Calculated properties

Crystal & Symmetry & System & Method & Volume per atom [Å³ per atom] & measured \\
\hline
ZnB2O4 & #148 & - & DFT-r2SCAN & 8.4 & - \\
normal spinel SnMg2O4 & - & - & DFT-PBE & 11.9 & - \\
SnNiZr half-Heusler & - & - & DFT-r2SCAN & 19.0 & volume = 19.04 Å³/atom (diffraction) \\
InGaN2 & R-3m & +1% uniaxial strain along [0001] & DFT-PBEsol & 11.0 & - \\
L10 AlTi & - & - & DFT-r2SCAN & 16.1 & - \\
Y2B2Cl & #187 & - & DFT-r2SCAN & 15.7 & - \\
MoTiAs2 & #11 & - & DFT-r2SCAN & 16.8 & - \\
rock-salt BaSe & #225 & under biaxial strain of -1% in the (001) plane & SevenNet-0+D3(BJ) (machine-learned potential) & 35.1 & unstrained BaSe (Fm-3m): volume = 35.94 Å³/atom (diffraction) \\
Ta2K2O5 & #131 & - & DFT-r2SCAN & 14.1 & - \\
Os2FeO6 & #5 & - & r²SCAN+U & 10.4 & - \\
OsCrO4 & #30 & - & DFT-r2SCAN & 10.2 & - \\
AlTa & #123 & - & optB88-vdW & 16.9 & - \\
NiHgK2F6 & #225 & - & r²SCAN+U & 15.4 & - \\
VOF & #198 & - & r²SCAN+rVV10 & 9.8 & - \\
zinc-blende ZnSe & F-43m & +2% biaxial strain in the (111) plane & AM05 & 23.2 & unstrained ZnSe (F-43m): volume = 22.76 Å³/atom (diffraction) \\
Na3CuC4 & R3m & - & DFT-r2SCAN & 19.8 & - \\
MnNiBi & P4/nmm & - & r²SCAN+rVV10 & 18.1 & - \\
BeSiB2O6 & #1 & - & DFT-HSE06 & 9.2 & - \\
Li & #229 & - & DFT-r2SCAN & 21.0 & volume = 21.63 Å³/atom (293 K, diffraction) \\
AlSb & #216 & +1.5% [110] uniaxial strain & revPBE+D3 & 29.9 & unstrained AlSb (F-43m): volume = 28.86 Å³/atom (diffraction) \\
MgBaB2O5 & #5 & - & DFT-r2SCAN & 13.1 & - \\
Pd2Th2Se & #139 & - & r²SCAN+rVV10 & 23.0 & - \\
BiSeBr & #156 & - & r²SCAN+rVV10 & 31.6 & - \\
ordered Ba0.5Sr0.5Fe2O4 & #162 & - & DFT-r2SCAN & 14.7 & volume = 14.62 Å³/atom (diffraction) \\